DFT results

compound, space group, functional, volume per atom [A^3/atom], measured
calcium magnesium tungstate (Ca₂MgWO₆), "R3̄, no. 148", r2SCAN, 11.6, "Ca2MgWO6 (P21/c): volume = 11.60 Å³/atom (293 K, diffraction)"
Ni₃OsAl₄, "Im3̄m, no. 229", vdW-DF-C09, 12.4, -
inverse perovskite Ce₃InN, -, r2SCAN, 24.9, -
ErScWO6, P312, r2SCAN, 12.5, -
Ag2TeO3, Cm, r2SCAN, 15.5, Ag2TeO3 (P21/c): volume = 15.13 Å³/atom (diffraction)
Ba₂ZnUO₆, "Fm3̄m, no. 225", r2SCAN, 14.8, -
LaAcGa₂O₆, "Imm2, no. 44", r2SCAN, 12.1, -
CaBN, "Pnma, no. 62", r2SCAN, 14.3, -
ZnB2C2, Pnnm, r2SCAN, 9.2, -
Pb₇Te₆I₂, "P1, no. 1", PBEsol, 35.9, -
Lu₆Be₅F₂₈, "I4̄m2, no. 119", r2SCAN, 14.3, -
KNaCuAs, "Pmmn, no. 59", r2SCAN, 24.4, -
BePdF₆, "P1, no. 1", r2SCAN, 11.5, -
NaGd₂ScS₅, "Cmcm, no. 63", PBE, 23.6, -
NbCu₂Si₂, "I4/mmm, no. 139", r2SCAN, 13.5, -
ZnInPS, "Pca2₁, no. 29", HSE06, 22.8, -
Sc2Ni3Si, P63/mmc, r2SCAN, 13.6, -
BaLa₃Pr₂Ni₆, "P2₁/m, no. 11", r2SCAN, 23.9, -
half-Heusler NbRhSn, -, r2SCAN, 19.6, volume = 19.21 Å³/atom (diffraction)
L12 Zr₃Al, -, EAM (force field), 22.4, volume = 21.18 Å³/atom (diffraction)
CaLa₂H₈, "P3̄m1, no. 164", r2SCAN, 12.0, -
cobalt dioxide (CoO₂), "P4̄m2, no. 115", r²SCAN+U+rVV10, 11.7, CoO2 (Cm): volume = 10.12 Å³/atom (diffraction)
Ge₃CSi₁₆, "P1, no. 1", PBE, 19.7, -
lanthanum antimonide (LaSb), "P4/mmm, no. 123", r²SCAN+rVV10, 30.0, LaSb (Fm-3m): volume = 33.93 Å³/atom (diffraction)